First-principles data

crystal, space group, system, lab value, method, remark, result
tetragonal USnTe, P4/nmm, -, "density = 9.7 g/cm³ (tetragonal, calculated from X-ray cell)", r²SCAN+rVV10, -, calculated density 9.47 g cm⁻³
Sr3Pt7Al2, R-3m, -, -, r2SCAN, -, width of the photon-energy range with hyperbolic dispersion 0.00 eV; mean imaginary part of the interband dielectric function from 800 to 2500 nm 46
tetragonal CaAl₂Te₄, P4/nbm, -, -, GW (G0W0 from r²SCAN), -, calculated band gap E_g 2.53 eV
monoclinic AuGe₂Te₂, C2/c, -, -, r²SCAN+rVV10, -, 5s orbital population per Te atom (occupied states) 1.8; centroid of the occupied Te 5s PDOS (E_F = 0) -11.55 eV; 5p orbital population per Te atom (occupied states) 4.1; centroid of the occupied Te 5p PDOS (E_F = 0) -3.14 eV
tetragonal ZrZn₂Sn(111) slab, P4/mmm, -, -, r2SCAN, -, surface energy γ 1.09 J m⁻²
hexagonal HfTa₂, P6̄2m, -, -, PBEsol, -, ΔE_f 0.28 eV/atom
Zr₂CS MAX phase, -, (101̄0) plane strained biaxially by -3%, "unstrained Zr2CS (211 MAX phase, hexagonal, P63/mmc): resistivity = 176 μΩ cm (ceramic, 99.2% dense, 293.15 K, four-probe)", r2SCAN, -, ρ(300 K) 15.9 μΩ·cm
orthorhombic FePtPd₁₄, Amm2, -, -, PET-OMat-S (machine-learned potential), -, volume per atom 15.2 Å3/atom
monoclinic Zr₄Pd₂In₅, P2/m, -, -, r2SCAN, -, shear modulus μ 49.2 GPa; Young's modulus 127 GPa; Poisson's coefficient ν 0.29; calculated density 8.24 g cm⁻³; bulk modulus B 97.6 GPa; universal anisotropy factor A_U 0.31
tetragonal Co₄Zn₅, I4/mmm, -, -, r2SCAN, -, EFG tensor eigenvalue V_zz for Co -1.29 ×10²¹ V/m²; cobalt electric field gradient (EFG) asymmetry parameter 0.37; modulus of the cobalt nuclear quadrupole coupling e²Qq/h 13.1 MHz; highest zero-field quadrupole resonance frequency of the Co nuclei 2.76 MHz
scheelite-type CaMoO₄, -, "ion: Li, by: interstitial, directions: 1", -, "r²SCAN (on a learned potential's structures, which DFT didn't relax again where its forces were small, with any size correction from that potential's own relaxations)", -, diffusion barrier of interstitial lithium along the most favourable path 1.73 eV
tetragonal CaCo₂Ga₂B, P4/mmm, -, -, r2SCAN, -, free-carrier plasma energy without interband screening 3.18 eV; lowest bare plasma energy over all polarisations 1.54 eV; lowest bulk plasmon energy 14.91 eV; solar absorptivity of the opaque material 51 %; fraction of daylight transmitted by a 10-nm-thick film 43 %; width of the photon-energy range with hyperbolic dispersion 0.00 eV
orthorhombic RbLuMnSe₃, Cmcm, -, -, r²SCAN+rVV10, -, ΔE_f -1.63 eV/atom
Ca3TaO6, R-3, -, -, r2SCAN, -, logarithmic derivative of the magnetic moment with respect to volume 0.17; bulk modulus B 110 GPa
monoclinic Ba₈Rh₂Pt, C2/m, -, -, r²SCAN+rVV10, -, 5p orbital population per Ba atom (occupied states) 6.0; centroid of the occupied Ba 5p PDOS (E_F = 0) -14.08 eV; 4d orbital population per Rh atom (occupied states) 9.1; centroid of the occupied Rh 4d PDOS (E_F = 0) -1.84 eV; 5d orbital population per Pt atom (occupied states) 9.5; centroid of the occupied Pt 5d PDOS (E_F = 0) -2.87 eV
tetragonal Np₂Se₅, P4₂/nmc, -, -, r2SCAN, -, net magnetic moment μ 1.00 μ_B/atom
HgBeTe2, P-42c, -, -, r²SCAN+rVV10, -, bulk modulus B 51 GPa
rhombohedral Ba₂NF, R3̄m, "temperature: 300, carriers: electrons, doping: 19", -, r2SCAN, -, longitudinal modulus M passed to AMSET 86 GPa
tetragonal ScPd₅S, P4/mmm, -, -, r2SCAN, -, ε_2^inter(0.5 eV) 31; ε_2^inter(0.75 eV) 17; ε_2^inter(1 eV) 16; ε_2^inter(1.25 eV) 31; ε_2^inter(1.5 eV) 43; ε_2^inter(2 eV) 25
rhombohedral Na₄YSc₃Se₈, R3̄m, -, -, r²SCAN shifted to the HSE06 gap, -, calculated onset energy in excess of the band gap E_g 0.71 eV; direct absorption onset at α = 10 μm⁻¹ 3.14 eV; absorption coefficient at 589 nm from direct transitions 0.00 per μm; ideal solar cell efficiency for a 0.5 μm thick absorber with direct absorption only 5.4 %
cubic GdAg₄Cd, F4̄3m, -, -, r2SCAN, -, bulk modulus B 90 GPa
TaTiSe4, P2/m, -, -, HSE06+D3(BJ), doubtful: it includes the strain energy of another functional's geometry, ΔE_f -1.07 eV/atom
tetragonal Mg₅CdZn₄Sn₂, I4/mmm, (001) plane strained biaxially by +0.8%, -, r2SCAN, -, calculated band gap E_g 0.00 eV
MoRu4Co, R3, +1.6% biaxial strain in the (0001) plane, -, r²SCAN+rVV10, -, density of states N(E) averaged over approximately E_F ± 0.2 eV 1.147 states/eV per atom; strain energy 12.02 meV/atom; avg. in-plane stress (+ = tension) 8.867 GPa